1. Cu2InAlOSe3 in P1: evGW0@r²SCAN computed band gap 0.5 eV
2. D019 WCo3 in P63/mmc, -1.5% biaxial strain in the (10-10) plane: DFT (r2SCAN) volume per atom 11 Å^3/atom [experiment: unstrained WCo3 (P63/mmc): volume = 11.69 Å³/atom (diffraction)]
3. Al2LaV in Pmmn, #59: DFT (r2SCAN) max. atomic moment 2.03 μ_B, volume magnetization μ0M 0.00 T, abs(P(EF)) 0.00 %
4. F4Te in P2_12_12_1, #19: r²SCAN and r²SCAN+rVV10 (remark: signs depend on the cell's orientation) purely electronic Pockels coefficient r63 0.39 pm/V, purely electronic Pockels coefficient r52 0.42 pm/V, purely electronic Pockels coefficient r41 0.36 pm/V
5. K3O8RbS2 in P-3m1, #164: r²SCAN shifted to the HSE06 gap long-wavelength refractive index 1.51, optical permittivity ε_opt 2.27, RI at 589 nm 1.52, zero-frequency electronic birefringence Δn(0) 0.011, birefringence at a wavelength of 589 nm 0.011, Abbe value 81
6. GaV8 in I4/mmm, #139: DFT (r2SCAN) ρλ along the worst axis 20.3 ×10⁻¹⁶ Ω m²
7. Ag (111) bonded to corundum-structured Al2O3 (0001): r²SCAN+rVV10 with HSE06 band edges φBn 5.30 eV [experiment: Ag on Al2O3: Schottky barrier for electrons = 2.71 eV (film, 77 K, 2.5 nm thermally grown AlOx tunnel barrier, Fowler-Nordheim tunnelling onset)]
8. AlC3Ge3N in Pm, #6: DFT (PBEsol) volume per atom 12 Å^3/atom
9. Ba2CdTeO6 in R-3: DFT (r2SCAN) density-of-states mass of conduction electrons 0.28 m0, conduction band effective density of states Nc at room temperature 3.7e+18 cm⁻³, energy separation between the two lowest conduction bands 3.62 eV, valence-band hole effective mass 2.7 m0, DOS effective mass m*_DOS (holes) 8.7 m0, effective density of states at the valence band edge at room temperature 6.5e+20 cm⁻³
10. Ba2HfLaO6 in C2/m, #12: DFT (r2SCAN) N(EF) with SOC 0.62 per eV per atom
11. ZnSnP2 in P-4m2: DFT (r2SCAN) energy offset between the first and second valence bands 0.00 eV
12. CuS4Sc5 in C2/m, #12: DFT (r2SCAN) PDOS(EF) of copper 3d orbitals per eV per atom of Cu 0.078, PDOS(EF) of scandium 3d orbitals per eV per atom of Sc 0.64, PDOS(EF) of sulfur 3p orbitals per eV per atom of S 0.061
13. InNTiZr (01-11) in P-3m1, #164: DFT (r2SCAN) electron work function 3.9 eV
14. Al2BeN4Si in I-42m, #121, Ti substituting for Al (TiAl): hybrid DFT (HSE06) (remark: further charges may be stable) E(0/+1) - E_VBM 3.66 eV, E_CBM - E(0/+1) 1.02 eV
15. chinleite-(Nd) (NaNd(SO4)2·H2O): DFT (r2SCAN) neodymium 5d occupation number per atom 1.1, neodymium 5d band centre (filled states only, valence band top at zero) -3.68 eV, hydrogen 1s occupation number per atom 0.3, hydrogen 1s band centre (filled states only, valence band top at zero) -6.50 eV, sulfur 3p occupation number per atom 1.2, sulfur 3p band centre (filled states only, valence band top at zero) -5.90 eV
16. PbFeCl5 in C2/c: r²SCAN+U+rVV10 shifted to the HSE06 gap long-wavelength refractive index 1.92, optical permittivity ε_opt 3.69, RI at 589 nm 2.09, zero-frequency electronic birefringence Δn(0) 0.104, birefringence at a wavelength of 589 nm 0.152, direct absorption onset at α = 1 μm⁻¹ 1.99 eV
17. C10H9Cl2NO3 in P-1, #2: r²SCAN+rVV10 nitrogen 2p occupation number per atom 3.7, nitrogen 2p band centre (filled states only, valence band top at zero) -5.50 eV, chlorine 3p occupation number per atom 5.1, chlorine 3p band centre (filled states only, valence band top at zero) -3.04 eV
18. Mg3S4Zn in Pmn2_1, #31: hybrid DFT (HSE06) computed band gap 4.2 eV
19. amorphous Ge35Sb21S31Te13: r²SCAN with HSE06's shift (remark: a learned potential made the glass; this method failed a lab check: Tauc gap, between like materials) computed Eg (Tauc) 0.537 eV
20. Co4GeSi3V2 in Amm2, #38: PET-OMat-S (machine-learned potential) incompressibility 181 GPa
21. hexagonal GaMn3: DFT (r2SCAN) C11 162 GPa, C12 50.3 GPa, C13 37.1 GPa, C33 198 GPa, C44 60.9 GPa
22. Ca2ClFeO3 in P4/nmm, #129, +1% biaxial strain in the (001) plane: DFT (PBEsol) computed band gap 0.0 eV [experiment: unstrained Ca2ClFeO3 (P4/nmm): band gap = 2.19 eV (ellipsometry)]
23. CdCl3 in C2, #5: PET-OMAD-S (machine-learned potential) formation energy per atom -0.8 eV atom⁻¹
24. BiMnVO5 in P-1: r²SCAN+U incompressibility 59 GPa
25. ScHfPtZn in F-43m: DFT (r2SCAN) interband contribution to ε2 at 0.5 eV 40, interband contribution to ε2 at 0.75 eV 42, interband contribution to ε2 at 1 eV 34, interband contribution to ε2 at 1.25 eV 22, interband contribution to ε2 at 1.5 eV 14, interband contribution to ε2 at 2 eV 8.4
26. C2NbTi in P4/mmm, #123: DFT (PBEsol) formation energy per atom -0.8 eV atom⁻¹
27. Pr2NCl3 in Ibam: DFT (r2SCAN) average Bader volume of Pr 19.9 Å^3, average Bader volume of N 15.7 Å^3, average Bader volume of Cl 30.0 Å^3
28. T2-phase B2GeTa5: DFT (r2SCAN) volume per atom 14 Å^3/atom
29. CCr2SiY in Cmcm, #63, double counting: fixed, bands: pbesol, kelvin: 600: PBEsol+DMFT at 600 K with a fixed double counting smaller of the magnetic-ion shares of the valence and conduction band edge states in DMFT, taken as 0 when no gap exists or a wide band sets it 0.00 %
30. cubic BaF2 (111) on top of trigonal ZrSe2 (0001): r²SCAN+rVV10 with HSE06 band edges valence band offset Ev(BaF2) − Ev(ZrSe2) -3.12 eV, conduction band offset Ec(BaF2) − Ec(ZrSe2) 4.87 eV
31. CaCdCl2O2Pb in Cm, #8: MS-B86bl volume per atom 22 Å^3/atom
32. Be3SeTe3Zn in Pm, #6, +1% biaxial strain in the (100) plane: DFT (r2SCAN) volume per atom 23 Å^3/atom